{"formula": "InVO₃", "sg": "No. 161", "xc": "r2SCAN+U", "formation energy from the elements [eV/atom]": -2.2}
{"formula": "Sr₃Ca₂Ge₃", "sg": "No. 108", "xc": "DFT-r2SCAN", "total magnetic moment per atom [Bohr magnetons per atom]": 0.0}
{"formula": "niobium mononitride", "sg": "No. 109", "experiment": "NbN (Fm-3m): volume = 10.50 Å³/atom (diffraction)", "xc": "DFT-PBE", "cell volume per atom [Å^3/atom]": 11}
{"formula": "dichlorophosphazene", "sg": "No. 33", "experiment": "PNCl2 (Pnma): density = 1.98 g/cm³ (298 K)", "xc": "rev-vdW-DF2", "ρ_calc [g/cm³]": 2.14, "energy relative to competing phases [meV per atom]": -22}
{"formula": "Te₇O₁₂F₄", "sg": "No. 1", "xc": "DFT-r2SCAN", "high-frequency dielectric constant": 3.95}
{"formula": "AgTa₃S₆", "sg": "No. 189", "xc": "r2SCAN+rVV10", "formation energy from the elements [eV/atom]": -1.1}
{"formula": "PtTl₂", "sg": "No. 140", "xc": "DFT-r2SCAN", "ρ_calc [g/cm³]": 14.80, "energy relative to competing phases [meV per atom]": 25, "atomisation energy per atom [eV/atom]": 3.39, "total DOS at the Fermi energy [per eV per atom]": 0.36}
{"formula": "NdBiO₄", "sg": "No. 15", "xc": "DFT-HSE06", "remark": "4f levels left out", "calculated electronic band gap [eV]": 2.3}